Crystal & Symmetry & Case & Functional & Remark & Result & expt. \\
\hline
NaGaAs4 & Pnma & gap: G0W0, wavelength: 589, thickness: 30 & an independent-particle absorption spectrum (r²SCAN+rVV10, shifted to G0W0's gap) & - & calculated height of the onset of absorption above the band gap 0.12 eV; refractive index at 589 nm 3.61; birefringence at 589 nm 0.368 & - \\
Na2Ti2Sb2O & I4/mmm & - & r2SCAN & - & density 4.65 g/cm³ & - \\
Fe2NiGa & I4/mmm & - & r2SCAN & - & states at the Fermi level per eV per atom of its element (Fe 3d) 1.16; states at the Fermi level per eV per atom of its element (Ni 3d) 0.98; states at the Fermi level per eV per atom of its element (Ga 4s) 0.053; states at the Fermi level per eV per atom of its element (Ga 4p) 0.27 & - \\
C4H4O6Pb & P2_12_12_1 & - & HSE06 & - & calculated least direct gap 5.43 eV; calculated band gap with spin-orbit coupling 4.91 eV; calculated least direct gap with spin-orbit coupling 5.03 eV & - \\
A15 V3Rh & - & - & optB86b-vdW & doubtful & density of states within about 0.2 eV of the Fermi level 0.841 states/eV per atom & - \\
CaTiGeO5 & C2/c & - & HSE06 & - & calculated band gap 4.51 eV & - \\
KAlSi & P-6m2 & on the lattice of KGaSi & GAM & - & calculated smallest direct gap 0.887 eV & - \\
L12-ordered CoPt3 & - & - & LAK & - & isotropic shear modulus 83.0 GPa; isotropic Young's modulus 218 GPa; isotropic Poisson's ratio 0.312; elastic constant C11 268 GPa; elastic constant C12 156 GPa; elastic constant C13 156 GPa & C11 = 297 GPa (L12 ordered (Cu3Au type), single crystal, 300 K, inelastic neutron scattering) \\
CaIn4Sn & Cmcm & - & r2SCAN & - & states at Fermi level with spin-orbit coupling 0.46 per eV per atom & - \\
Ir2PdGe & Immm & - & r2SCAN & - & net moment 0.00 μB/atom & - \\
YPt2Sn & P6_3/mmc & - & r2SCAN & - & calculated band gap 0.00 eV & - \\
BiNi2ScO6 & Pmc2_1 & - & r²SCAN+U & the magnetic order is undecided & net moment 0.20 μB/atom & - \\
La2Pt6ZnB & R-3m & - & r2SCAN & - & interband ε2 (3 eV) 13; interband ε2 (5 eV) 9.3 & - \\
CdRhPuO6 & P-31c & - & r2SCAN & - & energy above hull 56 meV/atom; cohesive energy 4.72 eV/atom; density 7.93 g/cm³; formation energy with spin-orbit coupling -1.806 eV/atom & - \\
Ba3NiIr2O9 & P6_3/mmc & - & r²SCAN+U & - & states at the Fermi level 0.43 per eV per atom & - \\
Cs2Rh2NpS6 & C2/m & - & r²SCAN+rVV10 & - & energy of formation -1.22 eV/atom & - \\
C7H10N2 & P21/c & C vacancy, site 4e at 0.24 0.66 0.52 & r²SCAN+rVV10 with HSE06 band edges & further charges may be stable; From another starting structure this defect rearranged the whole cell, so a lower form exists, its energies are upper limits, and its levels may be wrong & zero phonon line (electron capture at charge +1) 3.95 eV; relaxation energy (electron capture at charge +1) 0.79 eV; emission peak if radiative (electron capture at charge +1) 3.16 eV; emission width at 300 K (electron capture at charge +1) 0.74 eV & - \\
YWO4 & C2 & - & r²SCAN+U & - & mean on site force constant (Y) 211 N/m; mean on site force constant (W) 579 N/m; mean on site force constant (O) 223 N/m & - \\
Sc6P3SeS2 & C2/m & - & r2SCAN & - & bulk modulus 99 GPa & - \\
β-TaON & P21/c & - & r2SCAN & - & electron Frohlich coupling 1.07; electron polaron binding 93 meV; electron polaron mass 1.1 m_e; hole Frohlich coupling 1.49; hole polaron binding 130 meV & - \\
CdAlSbTe & R3m & - & HISS+SOC & - & calculated widest gap near the Fermi level 1.877 eV; calculated gap between filled and empty levels 1.877 eV & - \\
Nb2Fe3Sn2 & R3m & - & PBEsol & - & lowest optical phonon at the zone centre (negative if imaginary) 133.5 cm⁻¹ & - \\
Ba2LaAl2P4 & C2/m & - & r²SCAN+rVV10 & - & shear modulus 28.3 GPa; Young's modulus 72.0 GPa; Poisson ratio 0.27; density 4.28 g/cm³; hydrostatic bulk modulus 52.7 GPa; universal anisotropy index 0.49 & - \\
La2CuS4 & P2_1/c & - & r2SCAN & - & rms displacement along one axis at 298 K (La) 0.095 Å; rms displacement along one axis at 298 K (Cu) 0.156 Å; rms displacement along one axis at 298 K (S) 0.108 Å & - \\